First-principles data

At the DD-r2SCANH with spin-orbit coupling level, rock-salt AgBr [Fm3̄m] (on the r2SCAN structure) shows a computed band gap of 2.57 eV. As measured, AgBr (Fm-3m) has a band gap of 2.68 eV.

According to optB88-vdW, Ta2PdS6 [C2/m] has a computed band gap of 0.00 eV. In experiments on Ta2PdS6 (C2/m), the band gap is 0.82 eV (nanostructure, 3 layers).

At the HSE06 level, CaK₂P₄O₁₂ [I4̄] shows a computed band gap of 7.72 eV.

According to HSE06, Cr₅KS₈ [C2/m] has a computed band gap of 1.89 eV.

At the r2SCAN+rVV10 level, ReW₂Ta₇Sb₂ [P4̄m2] shows a computed band gap of 0.00 eV.

At the HSE06 level, EuRb₂CsF₆ [C2/m] shows a computed band gap of 5.22 eV.

At the r2SCAN+rVV10 level, Bi₂InCdNa [P2/m] shows a computed band gap of 0.00 eV.

According to evGW@r2SCAN, 1T-HfSe₂ (+1.12% shear strain between [11-20] and [1-100]) has a computed band gap of 1.51 eV. In the lab, HfSe2 (P-3m1) shows a band gap of 1.13 eV (n-type).

According to HSE06, ZnK₂Cl₂F₂ [I4/mmm] has a computed band gap of 6.04 eV.

At the HSE06 level, Y8GeSe3S4 [R-3m] shows a computed band gap of 0.00 eV.

According to HSE06, Nb₂Au₃Cu₃Se₈ [R3m] has a computed band gap of 1.87 eV.

At the HSE06 level, MnCu₂GeSe₄ [I4̄2m] shows a computed band gap of 1.16 eV. Experiment gives MnCu2GeSe4 (Pmn21) a band gap of 1.48 eV.

According to HISS, MgInCl3 [Pm-3m] has a computed band gap of 4.61 eV.

At the HSE06 level, ZnAg₂Mg [P4/mmm] (on the lattice of MgAg2Sn) shows a computed band gap of 0.00 eV.

According to HSE06, VBaLiCl₆ [P312] has a computed band gap of 2.88 eV.

According to WC, AuK₂I [Fm3̄m] has a computed band gap of 2.35 eV.

According to DD-RSH-CAM, C10H4N4S4 [P21/c] (at 4 GPa) has a computed band gap of 2.83 eV. In the lab, C10H4N4S4 (P21/c) at ambient pressure shows an optical gap of 2.61 eV (powder, diffuse reflectance).

According to r2SCAN, GaIn₂Pd₅ [Pbam] has a computed band gap of 0.00 eV.

According to r2SCAN+rVV10, Mn₃RbSb₅ [P6/mmm] has a computed band gap of 0.00 eV.

According to HSE06, C₄H₅O₃F₃ [P1̄] has a computed band gap of 6.80 eV.

At the HSE06 level, Ag₄TeS [Imma] shows a computed band gap of 0.00 eV.

According to r2SCAN, SnAl₄Au₃Ac₂ [P4̄m2] has a computed band gap of 0.00 eV.

At the LDA level, PtIrRu₄W₂ [Amm2] shows a computed band gap of 0.00 eV.

At the G0W0 with spin-orbit coupling level, Al₂ZnGeN₄ [I4̄2m] shows a computed band gap of 4.63 eV.

At the r2SCAN0 level, AgCsS [P6₃/mmc] shows a computed band gap of 2.44 eV.

At the PBEsol level, TiZrZn₂ [P4mm] (on the lattice of Mg2ZrTi) shows a computed band gap of 0.00 eV.

At the r2SCAN+D3(BJ)-ATM level, C₇H₃F₂N [P2₁/m] (at 3 GPa) shows a computed band gap of 3.32 eV.

According to HSE06, URh₂O₆ [P4₂/mnm] has a computed band gap of 2.06 eV.

At the HSE06 level, Co2Ti3Sb(PO4)6 [P1] shows a computed band gap of 1.57 eV.

According to HSE06, HfNb2O7 [Pa-3] has a computed band gap of 5.29 eV.

At the r2SCAN level, Mg2PN3 [Cmc21] (-1% uniaxial strain along [001]) shows a computed band gap of 4.31 eV. Experimentally, unstrained Mg2PN3 (Cmc21) has a band gap of 5.0 eV (powder, diffuse reflectance).

At the HSE06 level, Ir₃Sc₂Ca [P4/mmm] shows a computed band gap of 0.00 eV.